{"compound": "trirutile CoSb2O6", "experiment": "a = 4.65, c = 9.276 Å (trirutile)", "method": "RPBE", "unit cell dimension a [Å]": 4.776, "c-axis length [Å]": 9.512}
{"compound": "RuP4", "space_group": "C2221", "experiment": "RuP4 (P-1): volume = 15.44 Å³/atom (diffraction)", "method": "DFT (r2SCAN)", "atomic volume [Å³ per atom]": 15.5}
{"compound": "tetragonal TiAl(001)/orthorhombic GeS(100) stack", "method": "r2SCAN+rVV10", "remark": "this method failed a lab check: work of separation", "ideal work of separation [J/m2]": 3.50}
{"compound": "CrHf4CN4", "space_group": "I4mm", "method": "HSEsol", "net magnetization [μ_B/atom]": 0.33}
{"compound": "Cs3RbTe2", "space_group": "P-4m2", "method": "DFT (PBEsol)", "low-frequency dielectric constant": 6.2}
{"compound": "barbosalite (Fe3P2O10H2)", "method": "r2SCAN+U", "stiffness matrix element C44 [GPa]": 54.1, "stiffness matrix element C55 [GPa]": 62.8, "stiffness matrix element C66 [GPa]": 68.0, "stiffness matrix element C15 [GPa]": 10.1, "stiffness matrix element C25 [GPa]": 1.5, "stiffness matrix element C35 [GPa]": 3.4}
{"compound": "ZnCePO", "space_group": "R-3m", "method": "DFT (r2SCAN)", "V_zz(Zn) [×10²¹ V/m²]": 2.40, "(V_xx − V_yy)/V_zz at the Zn site": 0.00, "size of the Zn NMR quadrupolar coupling C_Q [MHz]": 7.07, "Zn NQR frequency ν_NQR (highest line) [MHz]": 2.12, "V_zz(P) [×10²¹ V/m²]": -0.46, "(V_xx − V_yy)/V_zz at the P site": 0.00}
{"compound": "CeMnAsO", "space_group": "P4/nmm", "method": "DFT (r2SCAN)", "atomic volume [Å³ per atom]": 18.5}